## NaNi3SnS2 in R-3m
DFT (r2SCAN) results
density ρ: 5.12 g/cm3
E_coh: 3.96 eV per atom
electronic density of states at the Fermi level N(E_F): 0.231 per eV per atom

## Mn2Mo2O7F2 in P2/m
r²SCAN+U results
net magnetic moment μ: 0.0 Bohr magnetons per atom

## ordered Hf0.75Ti0.25N in I4/mmm
DFT-PBE results
lattice constant a: 4.482 Å
lattice constant c: 8.949 Å
density ρ: 11.81 g/cm3
mean nearest-neighbour distance: 2.237 Å
smallest first-neighbour distance of nitrogen: 2.234 Å
longest N–X distance (X = first-shell neighbor): 2.241 Å

## Ba2TiO4 in C2/m
DFT-PBEsol results
atomic volume: 17 Å³/atom
experimental value: Ba2TiO4 (P21/c): volume 17.65 Å³/atom (diffraction)

## FeSi-type ruthenium monosilicide in P213
DFT (LDA) results
remark: without LO-TO splitting
top zone-centre optical mode: 451 cm^-1

## hexagonal lanthanum(III) oxide, carriers: both
a model fitted to full electron-phonon transport (PBEsol, on bands fitted to HSE06's) results
optimized power factor S²σ for electron doping (directional mean, model calibrated on full matrix elements): 4.1 μW/(cm K²)

## CsCl-type MgAg, under biaxial strain of +3% in the (001) plane
DFT (LDA) results
density of states N(E) averaged over approximately E_F ± 0.2 eV: 0.285 states/eV per atom
average v_F: 12.58 10⁵ m/s
Drude plasma energy ħω_p averaged over directions: 8.487 eV
free-carrier plasma energy in the ab plane: 8.498 eV
free-carrier plasma energy in the c direction: 8.466 eV
orientationally averaged ρλ figure of merit: 9.094 10⁻¹⁶ Ω m²

## MnFe2 in Cmmm
DFT (LDA) results
density of states N(E) averaged over approximately E_F ± 0.2 eV: 1.330 states/eV per atom
spin polarization near the Fermi level: 45.09 %
largest atomic spin magnetic moment: 2.159 μB

## HfN on 2.4 nm HfO2 and 0.5 nm SiO2, cap plane with 1 Al, oxygen plane with 2 C and 1 N
DFT-PBE results
work of separation: 7.84 J/m²

## α-cristobalite SiO2 in P41212
non-SCC DFTB (tight binding) results
atomic volume: 14 Å³/atom
experimental value: volume 14.40 Å³/atom (338 K, diffraction)

## Y3Cu3Sb4 in I-43d
r²SCAN, harmonic results
ω_upper/ω_lower of the lowest phonon gap (r2SCAN, 1 if none): 1
highest phonon frequency calculated with r2SCAN: 207 cm^-1
lowest zone-centre optical mode frequency calculated with r2SCAN (negative if imaginary): 77 cm^-1
r2SCAN Sb-projected mean phonon frequency ⟨ω⟩: 124 cm^-1
square root of the one-axis MSD of antimony atoms at 298 K calculated with the r²SCAN functional: 0.076 Å
square root of the one-axis MSD of antimony atoms at 0 K calculated with the r²SCAN functional: 0.0354 Å

## sodium niobium oxide (NaNbO3) in Pnma
DFT (r2SCAN) results
density ρ: 4.65 g/cm3
energy above the convex hull of competing phases: 7 meV/atom
E_coh: 5.94 eV per atom
experimental value: NaNbO3 (perovskite type): density 4.556 g/cm³ (X-ray cell volume)

## Zr5Sn3B in P63/mcm
a learned potential, at 300 K with vibrations, on a structure that the potential relaxed and DFT didn't results
V(300 K) from an ML potential including phonons: 20.08 Å³/atom

## Y2InN3 in P-3m1
DFT-PBEsol results
calculated bandgap energy: 1.2 eV

## galenobismutite (PbBi2S4), temperature: 300
Boltzmann equation in r²SCAN+rVV10 results
isotropic average of the lattice thermal conductivity tensor at 300 K (Boltzmann transport, r2SCAN meta-GGA): 0.67 W/(m·K)
r2SCAN BTE phonon thermal conductivity κ_ph in the direction of poorest heat conduction at 300 K: 0.50 W/(m·K)
κ_L,max/κ_L,min at 300 K (r2SCAN, BTE): 1.87
mean relative phonon linewidth at 300 K (dispersion-corrected r2SCAN): 7.9 %
wave-like tunneling fraction of the lattice thermal conductivity at 300 K from r2SCAN with van der Waals corrections: 50 %

## CsPbO(CO3) in P-6
DFT (r2SCAN) results
atomic volume: 17 Å³/atom

## CuInP2Se6 in P-31c, sheet, 1 layer
PBE+D3(BJ) results
formation energy per atom: -0.1 eV per atom

## CaF2-type platinum dialuminide, (111)-oriented surface, 10.2-Å-thick slab
PBEsol+SOC results
work function: 4.3 eV

## NbP5O15 in P1
DFT (r2SCAN) results
low-frequency dielectric constant: 8

## Ni2TlAs2 in I4/mmm
r²SCAN+rVV10 results
calculated bandgap energy: 0.0 eV

## lithium hexafluoroplumbate(IV) (Li2PbF6) in P42/mnm
HSEsol results
formation energy per atom: -2.5 eV per atom

## dimagnesium cobalt pentahydride (Mg2CoH5) in I4mm
DFT (r2SCAN) results
formation energy per atom: -0.3 eV per atom
experimental value: Mg2CoH5 (P4/nmm): formation enthalpy -215 kJ/mol

## hafnium dioxide (HfO2) in P42/nmc, under biaxial strain of -3% in the (001) plane
GW (G0W0@PBE) results
calculated lowest direct band-gap energy E_dir: 6.455 eV
experimental value: unstrained HfO2 (monoclinic, P21/c): smallest direct gap 5.61 eV (powder, 300 K, diffuse reflectance)

## LiAlS2 in Pmc21
DFT (r2SCAN) results
density ρ: 2.06 g/cm3
energy above the convex hull of competing phases: 12 meV/atom
E_coh: 4.23 eV per atom

## gallium(III) nitride (GaN), under biaxial strain of -0.75% in the (0001) plane
HSE06@PBE results
calculated bandgap energy: 3.3 eV
experimental value: unstrained GaN (wurtzite, P63mc): band gap 3.44 eV (300 K)

## tungsten sulfide selenide (WSeS) in C2/m, As substituting for S (As_S) (site 1 of 2), 1 out of 8
PET-OMat-S+D3(BJ) (machine-learned potential) results
substitution energy: 1.8 eV

## RbMoO3Cl in Cm
hybrid DFT (HSE06) results
calculated direct gap E_g^dir: 3.84 eV

## Na2NiMn4Cl13 in C2/m
r²SCAN+U results
density ρ: 2.78 g/cm3
energy above the convex hull of competing phases: 31 meV/atom

## LuBi2O4Cl in P4/mmm
hybrid DFT (HSE06) results
calculated bandgap energy: 2.5 eV

## La6MoO12 in R-3, temperature: 300
Boltzmann equation in PET-MAD, on a structure that the potential relaxed and DFT didn't results
proportion of lattice thermal conductivity due to interband phonon tunnelling at 300 K (Boltzmann transport, machine-learned interatomic potential): 22 %
4ph share of the total scattering rate of heat-carrying phonons at 300 K (phonon BTE with an ML potential): 5 %
phonon mean free path at which the normalized cumulative κ_L reaches 0.5 (BTE with an MLFF, T = 300 K): 28.7 nm

## KP4O6Cl in P6/mmm
hybrid DFT (HSE06) results
calculated direct gap E_g^dir: 4.72 eV

## Mo3Zn in Pm-3n
PBEsol with the coupling to phonons results
Sommerfeld constant γ: 11.25 mJ/(mol K²)